Computed values

The (110) face of SnZnTl₂Te₄ (No. 121) was studied in r2SCAN+rVV10, where its surface energy γ equals 0.31 J m-2.

cubic SrTiO3 (Pm-3m) was studied in DD-r2SCANH with spin-orbit coupling, where its calculated band-gap energy equals 3.76 eV. Measurements on SrTiO3 (Pm-3m) find a band gap of 3.1 eV (powder, diffuse reflectance).

the ZrGa<sub>2</sub>–Ge (111) interface was studied in r2SCAN with HSE06 band edges (remark: this method failed its lab check), where its n-SBH equals 0.33 eV and its p-SBH equals 0.32 eV.

cubic Ni<sub>7</sub>V (Fm-3m) (+3% biaxial strain in the (001) plane) was studied in MEAM (force field), where its E<sub>strained</sub> − E<sub>unstrained</sub> equals 17.33 meV atom⁻¹ and its average in-plane normal stress (+ tensile, − compressive) equals 8.383 GPa.